Simulation summary

PBEsol, harmonic predicts that Cs2LiAlCl6 (cesium lithium aluminum chloride) (Fm-3m, cubic) has a top-to-bottom frequency ratio of the lowest-lying gap in the PBEsol phonon spectrum (1 when there is no gap) of 1.23, a PBEsol zero-point energy of 27.2 meV atom⁻¹, a vibrational entropy at 298 K (PBEsol) of 386 J/(mol K), a harmonic C_v(298 K) from PBEsol of 237 J/(mol K) and an octahedral tilt mode frequency (PBEsol, negative if imaginary) of 75 1/cm.
r2SCAN, quasi-harmonic to first order, at constant pressure, with the electrons' part, if any gives melilite-type Sr2MgSi2O7 a r2SCAN-calculated heat capacity Cp at 300 K of 212 J/(mol K).
PBEsol, harmonic, at constant volume gives ErMgF5 (Immm) a harmonic C_v(298 K) from PBEsol of 147.7 J/(mol K).
DFT-PBEsol gives intermetallic IrRh3Al4 (Im-3m, cubic) a mean linear thermal expansivity at 300 K of 8.376 ppm/K, a thermodynamic Grüneisen parameter γ_th at 300 K of 1.974, a C_p at 300 K of 181.92 J/(mol K) and a S(298.15 K) of 204.64 J/(mol K).
PBEsol, quasi-harmonic to first order, at constant pressure gives TaNiB (tantalum nickel boride) (Pnma, orthorhombic) a constant-pressure heat capacity at 300 K calculated with PBEsol of 62.1 J/(mol K).
Experiment gives LiH (Fm-3m) a linear thermal expansion coefficient of 35.2 10⁻⁶/K (298 K), a heat capacity of 28.1 J/(mol K) (300 K) and a standard entropy of 20 J/(mol K) (298.15 K). PET-OMAD-S (machine-learned potential) gives B1 LiH (remark: doubtful) a mean linear thermal expansivity at 300 K of 11.30 ppm/K, a thermodynamic Grüneisen parameter γ_th at 300 K of 0.453, a C_p at 300 K of 27.62 J/(mol K) and a S(298.15 K) of 18.782 J/(mol K).
DFT (LDA) predicts that MgTiB4 (magnesium titanium boride) (Pmmm, orthorhombic) has a mean linear thermal expansivity at 300 K of 6.011 ppm/K, a thermodynamic Grüneisen parameter γ_th at 300 K of 1.303, a C_p at 300 K of 92.10 J/(mol K) and a S(298.15 K) of 60.90 J/(mol K).
Experimentally, GaP (F-43m) has a linear thermal expansion coefficient of 5.3 10⁻⁶/K (zincblende, 300 K), a Grüneisen parameter of 0.76 (high-temperature value, thermal expansion), a heat capacity of 43.903 J/(mol K) (zincblende, 300 K) and a standard entropy of 12.28 cal/(mol K) (298 K). PET-OMAD-S (machine-learned potential) gives zinc-blende GaP (F-43m, cubic) a mean linear thermal expansivity at 300 K of 4.875 ppm/K, a thermodynamic Grüneisen parameter γ_th at 300 K of 0.634, a C_p at 300 K of 44.02 J/(mol K) and a S(298.15 K) of 54.10 J/(mol K).
r2SCAN, quasi-harmonic to first order, at constant pressure, with the electrons' part, if any gives perovskite KMgF3 (Pm-3m) a r2SCAN-calculated heat capacity Cp at 300 K of 110.0 J/(mol K).
PBEsol, harmonic predicts that intermetallic Nb2Sn (Cmcm, orthorhombic) (element: Sn) has a top-to-bottom frequency ratio of the lowest-lying gap in the PBEsol phonon spectrum (1 when there is no gap) of 1, a PBEsol zero-point energy of 30.1 meV atom⁻¹, a vibrational entropy at 298 K (PBEsol) of 99.3 J/(mol K), a mean vibration frequency ⟨ω⟩ of tin atoms with the PBEsol functional of 149 1/cm, a Sn-sublattice mean force constant with the PBEsol functional of 171 N/m and a PBEsol rms displacement of Sn along one axis at 0 K of 0.033 angstrom.
PET-OMAD-S (machine-learned potential) gives Pb2Si (lead silicide) (Fm-3m, cubic) a softest optical mode frequency at q = 0 (negative if unstable) of 76.36 1/cm, a mean linear thermal expansivity at 300 K of 21.61 ppm/K, a thermodynamic Grüneisen parameter γ_th at 300 K of 1.961, a C_p at 300 K of 76.29 J/(mol K) and a S(298.15 K) of 157.80 J/(mol K).
PET-MAD, quasi-harmonic to first order, at constant pressure (on a structure that the potential relaxed and DFT didn't) predicts that MoB2O6 (Pmn21) has a molar heat capacity C_p at 300 K using a machine-learning force field of 139.5 J/(mol K).
PET-OMAD-S (machine-learned potential) gives InAl2As3 (indium aluminum arsenide) (P3m1, trigonal) a S(298.15 K) of 193.80 J/(mol K).
PBEsol, harmonic, at constant volume gives intermetallic TaNbSn (Cmcm, orthorhombic) (element: Sn) a harmonic C_v(298 K) from PBEsol of 71.4 J/(mol K).
DFT-PBEsol predicts that BaSrNBr (P2/m, monoclinic) has a mean linear thermal expansivity at 300 K of 16.71 ppm/K, a thermodynamic Grüneisen parameter γ_th at 300 K of 1.532, a C_p at 300 K of 97.32 J/(mol K) and a S(298.15 K) of 161.76 J/(mol K).
As measured, HfN (Fm-3m) has a linear thermal expansion coefficient of 6.9 10⁻⁶/K (293 to 1373 K, porosity 3.1%), a heat capacity of 39.4 J/(mol K) (298.15 K) and a standard entropy of 45.66 J/(mol K) (298 K). PET-OMAD-S (machine-learned potential) predicts that rock-salt HfN (Fm-3m) has a mean linear thermal expansivity at 300 K of 5.425 ppm/K, a thermodynamic Grüneisen parameter γ_th at 300 K of 1.503, a C_p at 300 K of 39.38 J/(mol K) and a S(298.15 K) of 44.52 J/(mol K).